Computed values

[r²SCAN+U+rVV10] cubic Cu6CrO8 in Fm-3m, #225: net magnetic moment μ = 0.00 Bohr magnetons per atom
[r²SCAN] tetragonal Ta6NbRu in I4/mmm, #139: reflectivity (450 nm) = 54 %, reflectivity (550 nm) = 56 %, reflectivity (633 nm) = 58 %, reflectivity (650 nm) = 59 %
[r²SCAN] tetragonal Ca2Rh4ZnGa3 in P-4m2, #115 (remark: metallic, and in good metals electrons carry most of the heat): bulk-to-shear modulus ratio = 3.60, longitudinal sound velocity vL = 4.69 km s⁻¹, transverse sound velocity = 2.11 km s⁻¹, average elastic wave velocity vm = 2.38 km s⁻¹, Debye temperature = 271 K, minimum lattice thermal conductivity κ_min = 0.72 W/(m K)
[HSE06] amorphous O60Al40, Zn in an interstitial position (Zn_i), mean over sites (remark: this method missed its lab check; a learned potential made the glass): E_vert(+1→+2) referenced to the valence band maximum = 1.58 eV, vertical charge transition level below the CBM, charge +1 to +2 = 3.89 eV, E_vert(+1→0) referenced to the valence band maximum = 4.87 eV, vertical charge transition level below the CBM, charge +1 to 0 = 0.59 eV, E_vert(0→+1) referenced to the valence band maximum = 1.57 eV, vertical charge transition level below the CBM, charge 0 to +1 = 3.89 eV
[r²SCAN] monoclinic LiLu2OsO6 in P21/c, #14: Curie-Weiss temperature θCW = -129 K
[vdW-DF3-opt2] orthorhombic NbTaV in Imma, #74: DOS near EF (about ±0.4 eV) = 1.177 states/eV per atom, energy relative to the composition-weighted average of NbV2 and NbTa2 in their Fd-3m forms = 9.119 meV/atom
[r²SCAN+rVV10] amorphous Hf0.73Si0.27O0.84N0.77 (remark: a learned potential made the glass; this method failed its lab check; its conductivities tend to be low): kAF (T = 100 K) = 0.356 W/(m K), kAF (T = 150 K) = 0.488 W/(m K), kAF (T = 200 K) = 0.594 W/(m K), kAF (T = 250 K) = 0.675 W/(m K), kAF (T = 400 K) = 0.817 W/(m K), kAF (T = 500 K) = 0.863 W/(m K)
[r²SCAN] hexagonal NaNd3GeS7 in P63, #173: u_rms of S along c at 298 K = 0.090 Å, r.m.s. amplitude of thermal vibration of S transverse to the c-axis at T = 298 K = 0.089 Å
[r²SCAN+U] triclinic FrCuMnF6 in P-1, #2: mean Bader atomic volume of francium = 40.7 Å^3, mean Bader atomic volume of copper = 8.8 Å^3, mean Bader atomic volume of manganese = 7.6 Å^3, mean Bader atomic volume of fluorine = 14.3 Å^3
[r²SCAN] trigonal Ba4Ir2O9 in P-3m1, #164: average Ba vibrational frequency ωav = 99 cm-1, average Ir vibrational frequency ωav = 191 cm-1, average O vibrational frequency ωav = 369 cm-1
[r²SCAN] tetragonal NbRu in P4/mmm, #123: log-log slope of magnetic moment versus volume = 5.27, bulk modulus of elasticity = 239 GPa
[HSE06] amorphous O66.67Ge33.33, F atom occupying an O site (FO), mean over sites (remark: this method missed its lab check; a learned potential made the glass; often inside a band): E_vert(0→-1) referenced to the valence band maximum = 5.44 eV, vertical charge transition level below the CBM, charge 0 to -1 = -0.20 eV
[r²SCAN+SOC] rhombohedral BiScS3 in R3c, #161 (remark: The undoped crystal's own electrons and holes change the coefficient by 10 μV/K or more up to 10¹⁸ per cm³ at 900 K, and the second set's often at heavier doping and lower temperature too. Those values hang on the gap, and on giving electrons and holes the same relaxation time. r2SCAN usually makes a gap too narrow. HSE06 gives these bands a gap of 1.61 eV): Sa (undoped, 600 K) = 301 μV/K, Sa (undoped, 900 K) = 262 μV/K, intrinsic c-axis thermopower at 600 K = -159 μV/K, intrinsic c-axis thermopower at 900 K = -66 μV/K
[r²SCAN] monoclinic Cu2GeO3 in Cc, #9 (remark: without LO-TO splitting): ω_max(Γ) = 785 cm-1
[r²SCAN] Na3Li3In2F12 garnet: modulus of the lithium nuclear quadrupole coupling e²Qq/h = 0.058 MHz, highest NQR transition frequency for Li = 0.029 MHz, indium electric field gradient (Vzz) = -3.90 ×10²¹ V/m², In-site field-gradient asymmetry parameter = 0.00, modulus of the indium nuclear quadrupole coupling e²Qq/h = 72.7 MHz, highest NQR transition frequency for In = 12.1 MHz
[r²SCAN] orthorhombic Li2Sr3Si2 in Pbcm, #57: V/N = 26.9 A^3/atom
[r²SCAN+rVV10 shifted to the HSE06 gap] rhombohedral CsNbBr3Cl3 in R3m, #160: no(589 nm) = 2.24, RI at 589 nm (along c) = 2.16
[r²SCAN+U] trigonal Ba3CeNp2O9 in P-3m1, #164: Np–O nearest-neighbor distance = 2.22 Å, Ce–O nearest-neighbor distance = 2.23 Å, Ba–O nearest-neighbor distance = 3.12 Å
[HSE06] YAG (Y3Al5O12), Hf atom occupying an Y lattice site (HfY) (remark: further charges may be stable): emission FWHM at 300 K for hole capture in charge state 0 = 0.65 eV
[r²SCAN] NaPtIrO4 in Imma: energy above the convex hull = 99 meV/atom, E_coh = 4.58 eV per atom, calculated density = 8.89 g/cm^3, formation energy per atom including spin-orbit coupling = -0.993 eV per atom
[r²SCAN] ScZr7 in P-6m2: B0 = 90 GPa
[r²SCAN+U] orthorhombic Cs5Fe3O6 in P212121, #19: μ_0M_s = 0.11 T
[PET-OMat-S (machine-learned potential)] orthorhombic Rb4AuI2Cl in Imma, #74: heat of formation = -1.38 eV per atom
[r²SCAN+rVV10] baddeleyite-type NbON: V/N = 10.7 A^3/atom; vs experiment: volume 10.65 Å³/atom (diffraction)
[HSE06+SOC] monoclinic TeS2O8 in C2/m, #12, free holes: S (600 K, doping 1e+18 cm⁻³) = 800 μV/K, S (600 K, doping 1e+19 cm⁻³) = 601 μV/K, S (600 K, doping 1e+20 cm⁻³) = 403 μV/K, S (600 K, doping 1e+21 cm⁻³) = 201 μV/K
[r²SCAN] Na3AlAs2 in Ibam (remark: without LO-TO splitting): ω_max(Γ) = 358 cm-1
[r²SCAN+rVV10] tetragonal Cu4ZrTe4 in I-42m, #121: me* in the ab plane = 0.79 m_e, electron mass parallel to the c-axis = 0.87 m_e
[G0W0+BSE] monoclinic GaBr2 in C2/m, #12, at 3 GPa: reflectance (589 nm) = 14.17 %, refractive index at 589 nm = 2.207
[r²SCAN with HSE06 band edges] LiTa3O8 in C2/c, Ti on Ta's site, site 8f at 0.24 0.09 0.75, in the growth that favours it most: formation energy for EF in the middle of the band gap = 0.45 eV
[r²SCAN] cubic ScNiZnAl in F-43m, #216: Ni–Al nearest-neighbor distance = 2.67 Å, Sc–Ni nearest-neighbor distance = 2.67 Å, Sc–Zn nearest-neighbor distance = 2.67 Å
[r²SCAN] hexagonal NdRhIn in P-62m, #189: ε1 at 633 nm = 2.7, absorptive part ε2 of the complex permittivity for 633 nm light = 17
[r²SCAN] β-In2S3 (remark: without LO-TO splitting): ω_max(Γ) = 364 cm-1; vs experiment: highest zone-centre phonon 368 cm⁻¹ (beta, 300 K, Raman)